Computed values

KCuFeP₂O₈ [No. 14] | r2SCAN+U | shortest P–O distance: 1.51 Å | shortest Cu–O distance: 1.92 Å | shortest Fe–O distance: 1.95 Å | shortest K–O distance: 2.77 Å
RbIn2As2 [C2/m] | DFT-r2SCAN | intrinsic (phonon-limited) resistivity along the easy transport direction at 300 K: 30.17 μΩ cm
Ca3InP3 [Pnma], interstitial P, in the growth that favours it most | r2SCAN with HSE06 band edges (remark: further charges may be stable) | formation energy at the VBM for charge state +3: 0.53 eV | formation energy at the VBM for charge state +2: 0.77 eV | formation energy at the VBM for charge state +1: 1.03 eV | formation energy at the VBM for charge state 0: 1.67 eV | formation energy at the VBM for charge state -1: 3.02 eV | formation energy at the VBM for charge state -2: 5.08 eV
IrZnLa₂O₆ [No. 148] | DFT-r2SCAN | Ir local moment: 0.47 Bohr magnetons [observed: IrZnLa2O6 (monoclinic double perovskite, P21/c): ordered moment 0.87 μB (for Ir, 1.8 K, neutron powder diffraction)]
Sr6Ru3O14 [P3], 99Ru Mössbauer spectrum | DFT-r2SCAN | mean IS (vs. metallic Ru): 0.18 mm/s
Zn₈Ni₄Y [No. 139] | DFT-r2SCAN | volume per atom: 13.7 Å3/atom
GeSiTeSe glass (atomic ratio Ge:Si:Te:Se = 20:30:19:31) | r2SCAN+rVV10 (remark: a learned potential made the glass; its conductivities tend to be high) | Cahill-Pohl minimum thermal conductivity at 300 K: 0.35 W/mK | high-T Cahill-Watson-Pohl minimum thermal conductivity: 0.36 W/mK | vL: 2.90 km/s | transverse speed of sound: 1.63 km/s
tricalcium disilicate (Ca₃Si₂O₇) [No. 46], electrons | HSE06+SOC | thermoelectric power (TEP) at 300 K with doping of 1e+18 per cubic centimetre: -405 μV/K | thermoelectric power (TEP) at 300 K with doping of 1e+19 per cubic centimetre: -215 μV/K | thermoelectric power (TEP) at 300 K with doping of 1e+20 per cubic centimetre: -68 μV/K
Y3ScO6 [R-3] | DFT-r2SCAN | E_form: -3.87 eV/atom
(100)-oriented SnAg₂ surface [No. 139], film thickness 9.1 Å | r2SCAN+SOC | WF: 4.14 eV
iron mononitride (FeN) [No. 216] | DFT-r2SCAN | net magnetic moment μ: 0.00 μB/atom
ZnSrPBr [No. 166] | r2SCAN+rVV10 shifted to the HSE06 gap | theoretical absorption onset energy minus bandgap: 0.79 eV | absorption threshold for vertical transitions at α = 10 μm⁻¹: 3.12 eV | α_direct at λ = 589 nm: 0.037 per μm | ideal solar cell efficiency η (thickness L = 0.5 μm, direct absorption): 8.2 %
YCa₂P [No. 129] | r2SCAN+rVV10 | ρ_calc: 2.51 g/cm³ | E_hull (compound itself excluded from the hull): 45 meV atom⁻¹ | cohesive energy of the solid: 3.98 eV/atom | N(EF): 0.62 per eV per atom
Ni₃Tl₂S₄ [No. 69] | r2SCAN shifted to the HSE06 gap | refractive index n (λ → ∞): 3.06 | ε_inf: 9.37 | index of refraction n for 589 nm light: 3.89 | double refraction at long wavelengths: 0.101 | refractive-index anisotropy at 589 nm: 0.305 | absorption threshold for vertical transitions at α = 1 μm⁻¹: 1.95 eV
L11 CuNi [No. 166] | DFT-r2SCAN (remark: the magnetic order is undecided) | largest atomic magnetic moment: 0.45 Bohr magnetons | μ0M: 0.00 T | abs((N_↑ − N_↓)/(N_↑ + N_↓)) at EF: 0.00 % | energy by which FM order is favored over the best competing order: -3 meV per magnetic atom
Cd₂PdSr [No. 63] | DFT-r2SCAN | λep: 0.43 | relative contribution of the three lowest phonon branches to λ: 29 % | Tc: 0.26 K | superconducting Tc from anisotropic theory: 0.30 K | critical temperature Tc estimated with McMillan's equation: 0.31 K | Tc^AD: 0.31 K
Nb₃O₇F [No. 8] | DFT-r2SCAN (remark: signs depend on the cell's orientation) | piezoelectric charge constant (d31): -1.0 pC/N | piezoelectric charge constant (d32): -1.6 pC/N | piezoelectric charge constant (d33): 7.3 pC/N | piezoelectric charge constant (d35): 0.3 pC/N
ZnNi₆La₁₂ [No. 204] | DFT-r2SCAN | electric field gradient Vzz at La: -6.53 ×10²¹ V/m² | electric field gradient asymmetry η at the lanthanum nucleus: 0.41 | size of the La NMR quadrupolar coupling CQ: 32.5 MHz | highest La NQR frequency: 6.85 MHz | electric field gradient Vzz at Ni: 6.73 ×10²¹ V/m² | electric field gradient asymmetry η at the nickel nucleus: 0.49
I4/mmm ZrH2(101) on P63/mmc LiNbO2(0001) | r2SCAN+rVV10 | minimum distance across the interface d_min: 1.92 Å | interfacial dipole energy: 2.25 eV
vanadium(III) oxyfluoride (VOF) [No. 62] | DFT-HSE06 | theoretical smallest direct band-gap energy Eg,dir: 3.24 eV
La2PtCuSn4 [Amm2], (001) surface, ending in Sn over La | DFT-r2SCAN | average surface energy: 1.12 J/m^2 | average isotropic surface stress (positive = tensile): 1.4 N/m
Mn₄BaSe₈ [No. 166] | r2SCAN+rVV10 | 5p orbital population per Ba atom (occupied states): 6.0 | normalized first moment of the occupied Ba 5p projected density of states about EF: -13.64 eV | 3d orbital population per Mn atom (occupied states): 5.3 | normalized first moment of the occupied Mn 3d projected density of states about EF: -3.69 eV | 4p orbital population per Se atom (occupied states): 4.7 | normalized first moment of the occupied Se 4p projected density of states about EF: -3.15 eV
Na₃MnSiO₇B [No. 11] | r2SCAN+U | energy above the convex hull: 16 meV atom⁻¹ | ρ_calc: 3.13 g/cm³
Al₃Sr₃Si₂ [No. 63] | DFT-r2SCAN (remark: metallic, and in good metals electrons carry most of the heat) | ratio of bulk to shear moduli (K/G): 1.37 | compressional wave velocity: 5.48 km/s | shear wave velocity: 3.33 km/s | Debye sound velocity vD: 3.68 km/s | Debye temperature θD: 366 K | minimal lattice thermal conductivity (k_min): 0.75 W/mK
Ni₂SrO₄ [No. 11] | r2SCAN+U | rms displacement of Sr along the a axis at 298 K: 0.090 Å | root mean square displacement (RMSD) of Sr along the crystallographic b axis at 298 K: 0.069 Å | u_rms of Sr along c at 298 K: 0.098 Å | rms displacement of Ni along the a axis at 298 K: 0.056 Å | root mean square displacement (RMSD) of Ni along the crystallographic b axis at 298 K: 0.068 Å | u_rms of Ni along c at 298 K: 0.062 Å
SrNiIrSn2 [I-4m2], 119Sn Mössbauer spectrum | DFT-r2SCAN | Sn Mössbauer shift δ (w.r.t. CaSnO₃ or SnO₂): 1.73 mm/s | quadrupole splitting ΔEQ of Sn: 0.98 mm/s | electric field gradient Vzz at Sn: -10.7 ×10²¹ V/m² | electric field gradient asymmetry η at the tin nucleus: 0.81
monoclinic zinc diarsenide, As vacancy defect, lattice site 4e (0.39, 0.58, 0.72), growth environment where the defect forms most readily | r2SCAN with HSE06 band edges (remark: further charges may be stable) | formation energy at the VBM for charge state +1: 1.45 eV | formation energy at the VBM for charge state 0: 2.34 eV
L21 GaCo₂Hf | LDA (VWN) | net magnetic moment μ: 0.21 μB/atom [observed: saturation moment per atom 0.135 μB (L2_1)]
TiPd5Al4 [P4/mmm] | DFT-r2SCAN | Ti 3d projected DOS at the Fermi level (states/eV per Ti atom): 1.28 | Pd 4d projected DOS at the Fermi level (states/eV per Pd atom): 0.24 | Al 3p projected DOS at the Fermi level (states/eV per Al atom): 0.28
dititanium nitride (Ti₂N) [No. 129] | derived from r2SCAN and from the RPA on formation and cohesion (on r2SCAN's orbitals) | RPA correction to the DFT formation energy: 0.111 eV/atom
Bi₂TeSCl₂ [No. 156] | r2SCAN+rVV10 shifted to the HSE06 gap | refractive index n (λ → ∞): 2.84 | ε_inf: 8.04 | index of refraction n for 589 nm light: 3.18 | double refraction at long wavelengths: 0.296 | refractive-index anisotropy at 589 nm: 0.475 | absorption threshold for vertical transitions at α = 1 μm⁻¹: 1.67 eV
Cs3K2AuAs2 [R-3m] | r2SCAN+rVV10 | energy above the convex hull: 0.0 meV atom⁻¹ | cohesive energy of the solid: 2.34 eV/atom | ρ_calc: 4.84 g/cm³ | spin-orbit-corrected formation energy per atom: -0.572 eV/atom